First-principles data

Calculations on O<sub>12</sub>V<sub>5</sub> (space group P1) with r2SCAN+U yield a Curie point temperature of 9.2 K, a mean-field critical temperature of 14 K, a θ<sub>CW</sub> of 14 K, a bandwidth of the spin-wave dispersion of 11 meV, a spin-wave stiffness of 34 meV Å² and a micromagnetic exchange stiffness of 0.07 pJ/m.
Calculations on NScZr (space group P-6m2) with HSE12s yield a DOS within ~0.2 eV of E<sub>F</sub> of 0.248 states/eV per atom.
With r2SCAN meta-GGA, we obtain for double perovskite Ba<sub>2</sub>O<sub>6</sub>RuTm (T = 300 K) a lattice thermal conductivity (k<sub>L</sub>) of 7.7 W/m·K, a k<sub>L</sub> (no isotope scattering) of 7.8 W/m·K, a κ<sub>ph</sub> with boundary scattering for 100 nm grains of 5.4 W/m·K, a thermal diffusivity due to phonons of 3.2 mm²/s, a volumetric heat capacity at constant volume of 2.40 MJ/(m³ K) and an anharmonic phonon linewidth as a percentage of phonon frequency (weighted by heat capacity) of 1.5.
Experimentally, Al3Pu (9-layer polytype, R-3m) has a formation enthalpy of -180.7 kJ/mol, or -0.4683 eV/atom (solution calorimetry). Calculations on cubic Al<sub>3</sub>Pu with DFT-LDA yield a formation enthalpy of -0.4 eV per atom.
With r2SCAN meta-GGA, we obtain for CaPdSr<sub>3</sub> (space group C2/m) a spectral reflectance R(λ) at 450 nm of 54 %, a spectral reflectance R(λ) at 550 nm of 65 %, a spectral reflectance R(λ) at 633 nm of 70 % and a spectral reflectance R(λ) at 650 nm of 71 %.
With r2SCAN-L, we obtain for Au<sub>2</sub>CuIn<sub>2</sub>Pd (space group C2) a DOS within ~0.2 eV of E<sub>F</sub> of 0.414 states/eV per atom.
Calculations on Sr3Ga2P4 (space group Pnnm) with r2SCAN+rVV10 yield a bulk modulus (K) of 48.5 GPa.
With r2SCAN meta-GGA, we obtain for AlMo<sub>3</sub>Zr<sub>2</sub> (space group R-3m) (at the lattice parameters of Zr<sub>2</sub>V<sub>3</sub>Al) (remark: doubtful) a c-axis Drude plasma frequency of 3.794 eV and a ρ<sub>0λ</sub> along c of 18.34 10⁻¹⁶ Ω m².
Calculations on the Zr<sub>Si</sub>-Mg<sub>Si</sub> complex in alpha-quartz O<sub>2</sub>Si with HSE06 hybrid DFT (remark: Mg_Si–Zr_Si(0) has rearranged away from the named sites; the host may rearrange around Mg_Si–Zr_Si(0)) yield a metastable (0/1−) level relative to the valence band maximum of 3.75 eV and a metastable (0/1−) level's depth below the conduction band minimum of 4.03 eV.
Calculations on Ni<sub>5</sub>O<sub>15</sub>Sr<sub>6</sub> (space group R32) (temperature: 300) with Boltzmann equation in r2SCAN+U (remark: without scattering by spins) yield an average κ<sub>lat</sub> (r2SCAN+U, 300 K) of 2.39 W/m·K, a smallest principal value of the lattice thermal conductivity tensor at 300 K from the Boltzmann transport equation with r²SCAN+U of 2.05 W/m·K and a r2SCAN+U Boltzmann-transport phonon thermal conductivity anisotropy factor (highest/lowest direction) at T = 300 K of 1.51.
Calculations on CaCoO<sub>8</sub>S<sub>2</sub> (space group C2/m) (all spins aligned parallel) with HSE06 hybrid DFT yield a largest single-site spin moment (m<sub>max</sub>) of 2.752 μ_B.
With AM05, we obtain for Ga5Si (space group P-62m) a cell volume per atom of 17 Å³ per atom.
Calculations on half-Heusler GePtTi with PET-OMAD-S (machine-learned potential) yield a bulk modulus B of 155 GPa.
Calculations on Fe<sub>2</sub>GaO<sub>4</sub> (space group C2/c) with HSE06 hybrid DFT yield a maximum absolute site-projected moment within Fe spheres of 4.03 μ_B and a maximum absolute site-projected moment within O spheres of 0.20 μ_B.
With HSE06 hybrid DFT, we obtain for Cd<sub>Zn</sub> (site 2 of 2) in Cu<sub>13</sub>Zn<sub>3</sub> (space group P-6m2) (on 1 of 9 sublattice sites) a DOS within ~0.4 eV of E<sub>F</sub> of 0.220 states/eV per atom.
Calculations on Ni<sub>6</sub>RhW (space group I4/mmm) with r2SCAN meta-GGA yield an average QTAIM atomic volume of W of 13.0 Å3, an average QTAIM atomic volume of Ni of 10.9 Å3 and an average QTAIM atomic volume of Rh of 14.2 Å3.
With r2SCAN with HSE06 band edges, we obtain for Cd<sub>2</sub>SeTe(110) covered by CoSi (remark: this method failed a lab check: a barrier's change between two contacts on one III–V crystal; this method failed a lab check: a barrier's change between two nitrides or other such compounds on Si or Ge) a Φ<sub>Bn</sub> of -0.30 eV and a Φ<sub>Bp</sub> of 1.39 eV.
Calculations on Pd<sub>8</sub>Ti (space group I4/mmm) with r2SCAN meta-GGA yield an average QTAIM atomic volume of Ti of 9.3 Å3 and an average QTAIM atomic volume of Pd of 15.5 Å3.
Calculations on the (10-10) surface of MgZn4S5 (space group P3m1) (ending in Mg2Zn3S5 over Zn5S5 and, on the other side, ending in Zn5S5 over Mg2Zn3S5) with r2SCAN meta-GGA yield a surface energy γ̄ (mean of top and bottom surfaces) of 0.51 J m⁻² and an average isotropic surface stress (positive = tensile) of 0.1 N/m.
Calculations on corundum-type Mg<sub>4</sub>O<sub>9</sub>Ta<sub>2</sub> (temperature: 300, mass of: Mg, mass: 65.4) with Boltzmann equation in r2SCAN, with Mg's mass set to 65.4 yield a directionally averaged κ<sub>L</sub> at 300 K from the r2SCAN phonon BTE with one element's mass altered of 7.57 W/m·K, a lattice thermal conductivity along the most conductive direction at 300 K (BTE, r2SCAN, atomic mass of one element changed) of 8.25 W/m·K, a lowest directional κ<sub>L</sub> at 300 K (r2SCAN, phonon BTE, mass of one element altered) of 7.23 W/m·K, a lattice thermal conductivity anisotropy κ<sub>max</sub>/κ<sub>min</sub> at 300 K with one element's mass changed (BTE, r2SCAN) of 1.14, a r2SCAN BTE isotope-pure κ<sub>ph</sub> at T = 300 K, averaged over directions, with one element assigned a different mass of 7.69 W/m·K and a mean phonon Γ/ω at 300 K (r2SCAN BTE, atomic mass of one species altered) of 2.13 %.
Calculations on Co4RhPd (space group F-43m) with r2SCAN meta-GGA yield a Co 3d PDOS at E<sub>F</sub> (states/eV/Co atom) of 0.90, a Rh 4d PDOS at E<sub>F</sub> (states/eV/Rh atom) of 0.76 and a Pd 4d PDOS at E<sub>F</sub> (states/eV/Pd atom) of 0.48.
With r2SCAN meta-GGA, we obtain for AlLaS<sub>3</sub> (space group P2<sub>1</sub>/c) a cell volume per atom of 24 Å³ per atom.
Calculations on the (001) surface plane of alpha-Gd<sub>2</sub>O<sub>7</sub>Si<sub>2</sub> (O-terminated, with 2 O beneath, from the bulk band edges) with HSE06 hybrid DFT yield a surface ionization energy of 8.4 eV.
With r2SCAN+rVV10, we obtain for C<sub>7</sub>H<sub>7</sub>CuNO<sub>6</sub> (space group C2/c) a B/G of 1.92, a longitudinal sound velocity v<sub>L</sub> of 5.30 km s⁻¹, a shear wave velocity of 2.94 km s⁻¹, a Debye sound velocity v<sub>D</sub> of 3.27 km s⁻¹, a Debye temperature T<sub>D</sub> of 470 K and a κ<sub>ph</sub>,min of 1.4 W/m·K.
Calculations on Na2ScPS4 (space group P2/m) with DFT-LDA yield a formation enthalpy of -1.2 eV per atom.
With r2SCAN+rVV10, we obtain for C<sub>16</sub>H<sub>13</sub>Cl (space group P-1) a hole eff. mass (4° from [11−1]) of 10 m_e, a hole eff. mass (22° from [1−10]) of 20 m_e and a hole eff. mass (16° from [101]) of 35 m_e.
Calculations on B<sub>2</sub>OTi<sub>3</sub> (space group C2/m) with PBEsol+DMFT yield a largest screened d-shell local moment in the paramagnetic phase of 0.000 μ_B, a largest instantaneous d-shell magnetic moment of 1.499 μ_B and a QP mass enhancement of 1.089.
Calculations on MnZn8 (space group I4/mmm) with r2SCAN meta-GGA yield a maximum local magnetic moment of 3.65 μ_B, a magnetic polarization J of 0.00 T, a Fermi-level spin polarization magnitude of 0.00 % and a min(E<sub>non</sub>-FM) − E<sub>FM</sub> of -16 meV per magnetic atom.
With r2SCAN+rVV10, we obtain for C10H8O2 (space group P21) a second-order elastic constant C<sub>11</sub> of 15.4 GPa, a second-order elastic constant C<sub>12</sub> of 6.7 GPa, a second-order elastic constant C<sub>13</sub> of 12.1 GPa, a second-order elastic constant C<sub>22</sub> of 35.2 GPa, a second-order elastic constant C<sub>23</sub> of 8.4 GPa and a second-order elastic constant C<sub>33</sub> of 18.2 GPa.
With r2SCAN meta-GGA, we obtain for columbite-type MgV2O6 (space group Pbcn) an average QTAIM atomic volume of Mg of 4.7 Å3, an average QTAIM atomic volume of V of 6.4 Å3 and an average QTAIM atomic volume of O of 12.2 Å3.
Calculations on Y2Ru3Cu (space group R-3m) with r2SCAN meta-GGA yield a shear modulus of elasticity of 32.6 GPa, an elastic modulus (E) of 91.0 GPa, a Poisson coefficient of 0.40, a theoretical density of 8.70 g cm⁻³, a bulk modulus (K) of 146 GPa and an elastic anisotropy (universal index) of 2.4.
Calculations on NiPtZn<sub>2</sub> (space group I4/mmm) with r2SCAN meta-GGA yield a CIE 1976 lightness of 79, a CIELAB a* of 3, a b* value of 0.00 and a chroma in the CIE L*a*b* colour space of 3.